Calculated properties

| Compound | Space group | System | Functional | Remark | Result | observed |
|---|---|---|---|---|---|---|
| Li₃AgCl₄ | No. 160 | +2% biaxial strain in the (0001) plane, other dimensions held | PBEsol | - | lowest optical phonon at the zone centre (negative if imaginary) 26.03 cm⁻¹; mean electronic relative permittivity 2.822; long-wavelength refractive index (mean over directions) 1.680; birefringence (extraordinary less ordinary index) -0.014 | - |
| BaSrAg₂S₂F₂ | No. 99 | hole carriers | HSE06+SOC | - | highest power factor over relaxation time (300 K) 16 ×10¹⁰ W/(m K² s); highest power factor over relaxation time (600 K) 28 ×10¹⁰ W/(m K² s); highest power factor over relaxation time (900 K) 36 ×10¹⁰ W/(m K² s) | - |
| nickel tantalate | No. 136 | Ag incorporated on the Ni sublattice (Ag_Ni), 1 in 4 | r2SCAN+rVV10 | doubtful: the moment doesn't fit the electron count, so bands are partly filled on this k-mesh | net spin moment of the cell 6.333 μB; largest spin moment on one atom 1.695 μB | - |
| Ba₄OBr₆ | No. 186 | - | r2SCAN+rVV10 | - | electron mass (in the ab plane) 0.62 m_e; electron mass (along c) 0.49 m_e | - |
| aluminium arsenate | No. 65 | - | SCAN | - | volume 8.9 Å³/atom | AlAsO4 (P3121): volume = 13.66 Å³/atom (diffraction) |
| TlHgGaCl4 | C2/m | - | r2SCAN+rVV10 | - | energy above hull 87 meV/atom; cohesive energy 2.74 eV/atom; density 4.33 g/cm³; formation energy with spin-orbit coupling -1.079 eV/atom | - |
| RaSrTe₂ | No. 166 | - | r2SCAN+rVV10 | - | energy of formation -2.00 eV/atom | - |
| Sr6Pb12(OH)4S15Br2 | Cm | - | vdW-DF3-opt2 | - | exfoliation energy 25.7 meV/Å²; depth of a free layer's highest filled level below the vacuum's 3.67 eV; net moment of a free layer 0 μB per nm²; calculated excess of a free layer's band gap over the crystal's -0.32 eV; step in the vacuum level across a free layer 2.88 eV | - |
| La6Si7Br3 | Pmmn | - | r²SCAN | - | mean Bader charge (La) 1.50 e; mean Bader charge (Si) -0.95 e; mean Bader charge (Br) -0.78 e | - |
| LuCm₃V₄O₁₆ | No. 21 | - | r²SCAN | - | nearest neighbours (V–O) 1.71 Å; nearest neighbours (Lu–O) 2.27 Å; nearest neighbours (Cm–O) 2.34 Å | - |
| LaYMo₂C₃ | No. 8 | - | r²SCAN | - | interband ε2 (3 eV) 13; interband ε2 (5 eV) 10 | - |
| BeHg₄Se₅ | No. 82 | - | vdW-DF2 | - | elastic constant C44 19.49 GPa; Poisson's ratio (Hill average) 0.340; longitudinal speed of sound in a polycrystal 2.900 km/s; transverse speed of sound in a polycrystal 1.430 km/s; elastic Debye temperature 153.7 K | - |
| B₄NP₂Sb | No. 6 | - | r²SCAN | - | mean distance from the B site to its first shell of neighbours 1.874 Å | - |
| Zn₂TaN₃ | No. 36 | Fe incorporated on the Zn sublattice (Fe_Zn), in equilibrium with the phases into which the crystal would decompose | r2SCAN with HSE06 band edges | - | formation energy with Fermi level at valence band top (charge +2) -1.17 eV; formation energy with Fermi level at valence band top (charge +1) -1.07 eV; formation energy with Fermi level at valence band top (charge 0) 0.97 eV; formation energy with Fermi level at valence band top (charge -1) 4.01 eV; formation energy with Fermi level at valence band top (charge -2) 7.80 eV | - |
| Ag₂ZrTeO₆ (01-15) | No. 148 | - | r²SCAN | - | surface energy 1.13 J/m2 | - |
| A15 Nb₃Sb (211) | - | outermost layer Nb, subsurface NbSb | r²SCAN | - | work function 3.80 eV | - |
| kappa-gallia | - | - | r²SCAN | signs depend on the cell's orientation | piezoelectric stress coefficient (e15) 0.80 C/m²; piezoelectric stress coefficient (e24) 0.23 C/m²; piezoelectric stress coefficient (e31) 0.09 C/m²; piezoelectric stress coefficient (e32) -0.42 C/m²; piezoelectric stress coefficient (e33) 0.90 C/m² | - |
| La₃Ni₃Sn | No. 176 | - | r²SCAN | - | width of hyperbolic range 0.04 eV; mean interband ε2 from 800 to 2500 nm 32 | - |
| Ni6AlSn | P4/mmm | - | r²SCAN | - | plasma frequency 2.41 eV; rms Fermi velocity 2.63 ×10⁵ m/s; resistivity times mean free path 25.5 ×10⁻¹⁶ Ω m²; lowest plasma frequency 2.22 eV; highest plasma frequency 2.50 eV; resistivity times mean free path along best axis 22.3 ×10⁻¹⁶ Ω m² | - |
| Sr₂TiGeO₆ | No. 225 | - | PBEsol | - | static permittivity 38.9 | - |
| HfZrO4 | Pc | Al on Hf's site next to Ta on Hf's site, an ordered alloy | r²SCAN | - | binding energy (positive if they attract) (Al_Hf(0) + Ta_Hf(+1) → Al_Hf–Ta_Hf(+1)) 0.25 eV; binding energy (positive if they attract) (Al_Hf(-1) + Ta_Hf(+1) → Al_Hf–Ta_Hf(0)) 0.38 eV; binding energy (positive if they attract) (Al_Hf(-1) + Ta_Hf(0) → Al_Hf–Ta_Hf(-1)) 0.10 eV; binding energy (positive if they attract) (Al_Hf(-1) + Ta_Hf(-1) → Al_Hf–Ta_Hf(-2)) -0.06 eV | - |
| Sn₂WO₅ | No. 14 | - | r2SCAN+rVV10 | - | shear modulus 17.8 GPa; Young's modulus 45.4 GPa; Poisson ratio 0.27; density 6.36 g/cm³; hydrostatic bulk modulus 29.6 GPa; universal anisotropy index 3.5 | - |
| W4Mo5Cr | P4/mmm | - | r²SCAN | - | field gradient Vzz (Cr) -1.42 ×10²¹ V/m²; field gradient's asymmetry (Cr) 0.00; quadrupole coupling size (Cr) 5.15 MHz; highest NQR line (Cr) 2.57 MHz | - |
| MgAg2ZnAl | P3m1 | - | r²SCAN | - | field gradient Vzz (Mg) 2.55 ×10²¹ V/m²; field gradient's asymmetry (Mg) 0.00; quadrupole coupling size (Mg) 12.3 MHz; highest NQR line (Mg) 3.69 MHz; field gradient Vzz (Zn) -5.74 ×10²¹ V/m²; field gradient's asymmetry (Zn) 0.00 | - |
| C₆H₆BrNO₂ | No. 14 | - | HSE06 | - | calculated least direct gap 3.33 eV; calculated band gap with spin-orbit coupling 3.24 eV | - |
| CaCoF6 | R-3m | - | r²SCAN | - | volume 11.7 Å³/atom | - |
| potassium monoxide | No. 136 | - | optB88-vdW | - | volume 25.6 Å³/atom | K2O (Fm-3m): volume = 22.22 Å³/atom (diffraction) |
| amorphous Zn₀.₆₉In₀.₂₄W₀.₀₇O₁.₂₆ | - | - | r2SCAN+rVV10 | a learned potential made the glass; this method failed its lab check; its conductivities tend to be low | Allen-Feldman thermal conductivity at 300 K 0.726 W/(m K); thermal diffusivity at 300 K 0.278 mm²/s | - |
| orthorhombic Ba₃GeO(010)/tetragonal Cu₂ZnSnS₄(001) | - | - | r2SCAN+rVV10 | - | work of separation 1.84 J/m²; shortest distance across 2.07 Å | - |
| amorphous Ge36Si27Te37 | - | - | r2SCAN with HSE06's shift | a learned potential made the glass | refractive index at 1550 nm 4.222 | - |
| GeNTe | No. 8 | - | r2SCAN+rVV10 | - | volume 29.6 Å³/atom | - |
| Mn₄Pd₃Pt | No. 139 | - | r²SCAN | - | volume 14.7 Å³/atom | - |